{"formula": "GdScO3 (gadolinium scandium oxide)", "sg": "P63/mmc, #194", "xc": "MACE-MPA-0 (machine-learned potential)", "elastic constant C44 [GPa]": 79.44, "Poisson's ratio (Hill average)": 0.302, "longitudinal speed of sound in a polycrystal [km/s]": 6.241, "transverse speed of sound in a polycrystal [km/s]": 3.322, "elastic Debye temperature [K]": 456.8, "measured": "GdScO3 (Pnma): longitudinal speed of sound = 6.567 km/s, transverse speed of sound = 3.554 km/s"}
{"formula": "GdIn3", "sg": "Pm-3m, #221", "xc": "r²SCAN", "formation energy [eV/atom]": -0.53}
{"formula": "PdCo3GeSi3", "sg": "R3, #146", "xc": "PET-OMat-S (machine-learned potential)", "volume [Å³/atom]": 12.1}
{"formula": "MgRhAuZn", "sg": "Pmmm, #47", "xc": "r²SCAN", "states at Fermi level with spin-orbit coupling [per eV per atom]": 0.23}
{"formula": "Ba5Ag2Bi", "sg": "I4/mcm, #140", "xc": "r²SCAN", "magnetic moment [μB/atom]": 0.04}
{"formula": "B4PAsSb2", "sg": "Amm2, #38", "xc": "HSE", "calculated smallest direct gap [eV]": 1.336}
{"formula": "C4H5O3F3", "sg": "P-1, #2", "xc": "r2SCAN+rVV10", "elastic constant (C11) [GPa]": 63.6, "elastic constant (C12) [GPa]": 10.9, "elastic constant (C13) [GPa]": 0.4, "elastic constant (C22) [GPa]": 18.0, "elastic constant (C23) [GPa]": 8.0, "elastic constant (C33) [GPa]": 23.5}
{"formula": "LiBaBS3", "sg": "P21/c, #14", "xc": "r²SCAN", "electron effective mass [m_e]": 0.80}
{"formula": "Tl2Cu3Br8", "sg": "C2/m, #12", "xc": "r2SCAN+U+rVV10", "width of hyperbolic range [eV]": 0.00, "mean interband ε2 from 800 to 2500 nm": 11}
{"formula": "Fe6CoPt5", "sg": "Immm", "xc": "r²SCAN", "states at the Fermi level [per eV per atom]": 0.72}
{"formula": "SiO2 (silicon dioxide)", "sg": "R-3, #148", "xc": "r²SCAN", "bulk over shear modulus": 0.88, "longitudinal sound speed [km/s]": 3.96, "transverse sound speed [km/s]": 2.66, "mean sound speed [km/s]": 2.91, "Debye temperature [K]": 331, "minimum lattice thermal conductivity [W/(m K)]": 0.76, "measured": "SiO2 (C2/c): mean speed of sound = 5.042 km/s (measured elastic constants); SiO2 (amorphous): transverse speed of sound = 3.77 km/s; SiO2 (amorphous, fused quartz): Debye temperature = 496 K (from elastic constants, ultrasonic); SiO2 (quartz, P3121): longitudinal speed of sound = 5900 m/s"}
{"formula": "Ti2WNbC4", "sg": "P4mm, #99", "xc": "PET-MAD-S 1.6 (machine-learned potential)", "bulk modulus [GPa]": 262}
{"formula": "Sc2RhPuO8", "sg": "Cmmm, #65", "xc": "r2SCAN+U", "energy above hull [meV/atom]": 123, "density [g/cm³]": 6.41}
{"formula": "Gd6FeBi2", "sg": "P-62m, #189", "xc": "r2SCAN+rVV10", "reflectance (450 nm) [%]": 42, "reflectance (550 nm) [%]": 41, "reflectance (633 nm) [%]": 42, "reflectance (650 nm) [%]": 42}
{"formula": "CoNi7", "sg": "P-6m2", "case": "(10-10) surface, ending in 2 Ni over 2 Ni and CoNi", "xc": "r²SCAN", "work function [eV]": 4.78}
{"formula": "MoC(10-10) (P-6m2)/Cs2P3(100) (Fmmm) interface", "xc": "r2SCAN+rVV10", "shortest distance across [Å]": 1.78, "interface dipole [eV]": 3.37}
{"formula": "Cd4Al6MoO16", "sg": "I-43m, #217", "xc": "r²SCAN", "shear modulus [GPa]": 33.7, "Young's modulus [GPa]": 90.2, "Poisson ratio": 0.34, "density [g/cm³]": 4.10, "hydrostatic bulk modulus [GPa]": 92.6, "universal anisotropy index": 1.1}
{"formula": "BiSc2SbO8", "sg": "Cmmm, #65", "xc": "r2SCAN shifted to the HSE06 gap", "refractive index at long wavelengths": 2.09, "electronic permittivity": 4.35, "refractive index at 589 nm": 2.17, "birefringence at long wavelengths": 0.148, "birefringence at 589 nm": 0.166, "onset of direct absorption at 1 per μm [eV]": 2.82}
{"formula": "MgMnGa4Se8", "sg": "C2, #5", "case": "at 300 K", "xc": "r2SCAN+rVV10", "median free path (heat carriers) [nm]": 84, "median speed (heat carriers) [km/s]": 2.1, "median lifetime (heat carriers) [ps]": 41}
{"formula": "Ba3Lu4O9", "sg": "R32", "case": "+1.8% shear strain between [11-20] and [1-100]", "xc": "HSE", "calculated band gap [eV]": 4.70, "measured": "unstrained Ba3Lu4O9 (R3): band gap = 5.64 eV (powder, diffuse reflectance)"}
{"formula": "Li3MnSiO4(CO3)", "sg": "P21/m, #11", "xc": "r2SCAN+U", "distance to the next valence band of its spin [eV]": 0.00}
{"formula": "CsAg2NbCl8", "sg": "P-1, #2", "xc": "r2SCAN+rVV10", "electron density of states mass [m_e]": 2.2, "effective density of conduction states at 300 K [per cm³]": 8e+19, "distance to the next conduction band [eV]": 0.22, "hole mass [m_e]": 1.5, "hole density of states mass [m_e]": 2.2, "effective density of valence states at 300 K [per cm³]": 7.9e+19}
{"formula": "Rb2Ca2PAs", "sg": "P4mm, #99", "xc": "r2SCANh", "calculated band gap [eV]": 2.37}
{"formula": "Mg2Zn3S4Te", "sg": "R3m", "xc": "SevenNet-0 (machine-learned potential)", "bulk modulus [GPa]": 56}
{"formula": "Ta2PtAl3", "sg": "P63/mmc, #194", "case": "on the lattice of Ta2NiAl3", "xc": "HSEsol+SOC", "density of states within about 0.4 eV of the Fermi level [states/eV per atom]": 0.272}
{"formula": "double perovskite cesium sodium lanthanum chloride", "case": "conduction electrons", "xc": "r2SCAN + SOC", "remark": "The electrons are so heavy that they may hop rather than move in bands, which the calculation assumes", "highest power factor over relaxation time (300 K) [×10¹⁰ W/(m K² s)]": 0.18, "highest power factor over relaxation time (600 K) [×10¹⁰ W/(m K² s)]": 0.27, "highest power factor over relaxation time (900 K) [×10¹⁰ W/(m K² s)]": 0.45}
{"formula": "ErRhGa", "sg": "Pnma, #62", "xc": "r²SCAN", "remark": "4f levels left out", "calculated band gap [eV]": 0.00}
{"formula": "Rb3NbSeTe3", "sg": "R3m", "case": "+2.4% biaxial strain in the (0001) plane, other dimensions held", "xc": "r²SCAN", "lowest optical phonon at the zone centre (negative if imaginary) [cm⁻¹]": 30.14, "mean electronic relative permittivity": 4.252, "long-wavelength refractive index (mean over directions)": 2.062}
{"formula": "SrTcO3", "sg": "C2/m", "xc": "BLYP", "remark": "doubtful: it includes the strain energy of another functional's geometry", "formation energy [eV/atom]": -2.30}
{"formula": "Am2Bi", "sg": "I4/mmm, #139", "xc": "r2SCAN+rVV10", "interband ε2 (3 eV)": 11, "interband ε2 (5 eV)": 9.1}
{"formula": "TiTa2W3", "sg": "P-3m1", "xc": "GGA-PBEsol", "lowest optical phonon at the zone centre (negative if imaginary) [cm⁻¹]": 128.0, "resistivity from phonons at 300 K (in the basal plane) [μΩ cm]": 14.78, "resistivity from phonons at 300 K (along c) [μΩ cm]": 18.64, "electron-phonon coupling constant λ": 0.568, "electrons' mean free path at 300 K [nm]": 5.028}
{"formula": "hcp elemental iron", "xc": "PET-OMat-S (machine-learned potential)", "lowest optical phonon at the zone centre (negative if imaginary) [cm⁻¹]": 256.9}